DFT-r2SCAN run on tetragonal Sc3AsTe [P4/nmm] finished: crystal density = 5.06 g/cc, E_compound − E_competing phases = 56 meV/atom, cohesive energy = 4.63 eV per atom, DOS at the Fermi level = 0.59 per eV per atom
r2SCAN on a learned potential's paths run on orthorhombic Zn3WN4 [Pmn21], V(Zn) migration, ion charge: 2, path: the easiest finished: migration energy = 1.21 eV
DFT-r2SCAN run on TiTa2Ir3 [Cmmm] finished: ε″ (interband, 3 eV) = 28, ε″ (interband, 5 eV) = 15
r2SCAN+rVV10 shifted to the HSE06 gap run on orthorhombic KPu2Cl7 [Cmmm] finished: E_onset (direct absorption, α = 1/μm) = 3.63 eV, calculated E_onset − Eg = 0.15 eV, E_onset (direct absorption, α = 10/μm) = 5.62 eV, direct optical absorption coefficient α at λ = 589 nm = 0.00 per μm, ideal PCE at 0.5 μm absorber thickness (direct transitions only) = 0.6 %
DFT-r2SCAN run on Ba3CaSn2RuO10 [P-1], (001) surface finished: E_surf = 0.6 J/m2
r2SCAN+rVV10 run on α-NaFeO2-type KCeS2 finished: elastic stiffness C11 = 88.9 GPa, elastic stiffness C12 = 25.1 GPa, elastic stiffness C13 = 25.4 GPa, elastic stiffness C33 = 61.9 GPa, elastic stiffness C44 = 26.6 GPa, elastic stiffness C14 = 9.0 GPa
the study of adsorption in BEEF-vdW (on RPBE's structures) run on orthorhombic MgWB [Cmcm], (010) face finished: BEEF-vdW error estimate for E_ads(H) = 0.10 eV, BEEF-vdW uncertainty in the adsorption energy of CO = 0.30 eV, σ_BEEF-vdW(ΔE_ads(H) − ΔE_ads(CO)) = 0.24 eV
r2SCAN+rVV10 run on Tl2ThPuSe4 [P2/m] finished: Pu 6d orbital occupancy per atom = 1.8, Pu 5f orbital occupancy per atom = 5.7, normalized first moment of the occupied Pu 5f projected density of states about EF = -0.67 eV, Se 4p orbital occupancy per atom = 4.5, normalized first moment of the occupied Se 4p projected density of states about EF = -3.96 eV
DFT-r2SCAN run on Nb12MoSn3 [Pmmm] finished: density of states at the Fermi level = 0.82 per eV per atom
HSE06+D3 run on orthorhombic hydrogen fluoride [Cmc21], under an applied pressure of 1 GPa (remark: without LO-TO splitting) finished: highest-frequency Γ mode without LO–TO splitting = 3230 cm-1
DFT-r2SCAN run on orthorhombic MoNi2Rh [Pnma] finished: Mo 4d orbital occupancy per atom = 5.2, normalized first moment of the occupied Mo 4d projected density of states about EF = -3.35 eV, Ni 3d orbital occupancy per atom = 8.8, normalized first moment of the occupied Ni 3d projected density of states about EF = -2.20 eV, Rh 4d orbital occupancy per atom = 8.2, normalized first moment of the occupied Rh 4d projected density of states about EF = -3.38 eV
r2SCAN+rVV10 run on tetragonal FeRh2Ga [P4/mmm] finished: mean density of states in a window of roughly ±0.2 eV centred on EF = 0.474 states/eV per atom, mean Fermi velocity ⟨vF⟩ = 3.783 10⁵ m/s, spin polarisation of the electronic states near the Fermi level = -50.18 %, maximum spin magnetic moment on a single atom = 3.368 Bohr magnetons
DFT-r2SCAN run on rhombohedral Ti5Al2CN2 [R-3m] finished: net spin moment = 0.0 Bohr magnetons per atom
WC run on NiGe [Pmmn] finished: mean density of states in a window of roughly ±0.2 eV centred on EF = 0.337 states/eV per atom, mean Fermi velocity ⟨vF⟩ = 4.841 10⁵ m/s
DFT-HSE06 run on silicon, nearest-neighbor Ni(i)–N(Si) pair (remark: the host may rearrange around N_Si–Ni_i(-1)) finished: association energy for N(Si)′ + Ni(i)^{×} → (N(Si)–Ni(i))′ (positive means attraction) = 0.90 eV
r2SCAN+rVV10 run on triclinic C24H30Cd2N2O10 [P-1] finished: C 2p orbital occupancy per atom = 2.7, centre of gravity of the occupied C 2p states with respect to the top of the valence band = -4.66 eV, O 2p orbital occupancy per atom = 4.8, centre of gravity of the occupied O 2p states with respect to the top of the valence band = -3.49 eV
DFT-r2SCAN run on monoclinic LaPtO3 [P21/m] finished: mean Bader effective charge QB of La = 2.17 e, mean Bader effective charge QB of Pt = 1.09 e, mean Bader effective charge QB of O = -1.08 e
r2SCAN+rVV10 run on monoclinic Cu2ScTe3 [C2/m] finished: worst-axis resistivity scaling figure of merit ρ0 × λ = 67.0 ×10⁻¹⁶ Ω m²
DFT-r2SCAN run on trigonal InSiO3 [P-31m], (0001) face, terminated by In over 3 O, from the bulk band edges finished: surface electron affinity (EA) = 2.5 eV
HSE06 + spin-orbit coupling run on tetragonal Ag2CuSbS4 [I-42m] finished: smallest principal electron effective mass = 0.15 m₀, largest principal electron effective mass = 0.22 m₀, electron DOS mass mde = 0.16 m₀, effective density of states at the conduction band edge at 300 K = 1.5e+18 cm^-3, hole effective mass = 0.65 m₀, minimum hole effective mass over all directions = 0.64 m₀
vdW-DF3-opt2 run on AlB2-type titanium diboride [P6/mmm] finished: elastic stiffness coefficient c33 = 457 GPa, elastic stiffness coefficient c44 = 266 GPa, elastic stiffness coefficient c66 = 293 GPa [measured: C33 440 GPa (hexagonal, single crystal, 298 K), C44 260 GPa (single crystal, dynamic resonance), C66 302.7 GPa (resonant ultrasound spectroscopy)]
r2SCAN+rVV10 run on ZrMo2(100)/La2Si2O7(011) (remark: this method failed a lab check: work of separation) finished: interfacial work of separation = 1.68 J/m2
DFT-r2SCAN run on trigonal La2Rh12Sb7 [P-3] finished: La 5d orbital occupancy per atom = 2.2, normalized first moment of the occupied La 5d projected density of states about EF = -2.85 eV, La 4f orbital occupancy per atom = 0.2, normalized first moment of the occupied La 4f projected density of states about EF = -1.97 eV, Rh 4d orbital occupancy per atom = 8.5, normalized first moment of the occupied Rh 4d projected density of states about EF = -2.54 eV
DFT-r2SCAN run on hexagonal HfFe6P4 [P-6m2] finished: shear modulus μ = 116 GPa, Young's modulus = 280 GPa, ν = 0.20, crystal density = 8.15 g/cc, B = 158 GPa, universal anisotropy index A^U = 0.01
r2SCAN+rVV10 run on orthorhombic RaGdAuSe3 [Cmcm] finished: Bader volume averaged over Ra sites = 30.1 Å³, Bader volume averaged over Gd sites = 17.2 Å³, Bader volume averaged over Au sites = 23.7 Å³, Bader volume averaged over Se sites = 31.5 Å³
r2SCAN+rVV10 and r2SCAN run on cubic PbTe2 [Pa-3] finished: Froehlich coupling parameter of the electron polaron = 0.717, conduction-band polaron binding energy = 9.0 meV, electron polaron effective mass = 0.45 m₀, hole polaron coupling constant (Froehlich alpha) = 0.493, hole polaron binding energy = 6.2 meV, effective mass of the hole polaron = 0.21 m₀
HSEsol run on tetragonal HfScTi2P2 [P4mm] finished: V/N = 16 Å³/atom
r2SCAN+rVV10 run on monoclinic C4H5N9Zn [P21/c] finished: shear modulus μ = 6.7 GPa, Young's modulus = 17.6 GPa, ν = 0.31, crystal density = 1.97 g/cc, B = 12.9 GPa, universal anisotropy index A^U = 1.9
DFT-HSE06 run on monoclinic C4H4N2OS [P21/c] finished: calculated Eg (direct) = 3.24 eV, calculated electronic band gap Eg with SOC included = 3.24 eV
DFT-r2SCAN run on orthorhombic LaYbS3 [Pnma], absolute temperature 300 K finished: median mean free path Λ of thermal energy carriers = 14 nm, median group velocity of heat-carrying phonons = 1.7 km s⁻¹, median lifetime of heat-carrying phonons = 7.1 ps
r2SCAN+rVV10 run on orthorhombic MgCdTe2 [Pmn21] finished: magnesium phonon band centre = 227 cm-1, cadmium phonon band centre = 95 cm-1, tellurium phonon band centre = 100 cm-1
r2SCAN+rVV10 run on a-C55Si27N11H7 (ρ = 2.098 g/cm³) (remark: a learned potential made the glass) finished: Cahill-Watson-Pohl minimum thermal conductivity at T = 300 K = 1.4 W/(m K), Cahill minimum lattice thermal conductivity κ_min at high temperature = 2.0 W/(m K), speed of sound (longitudinal) = 8.89 km s⁻¹, transverse elastic wave velocity = 5.16 km s⁻¹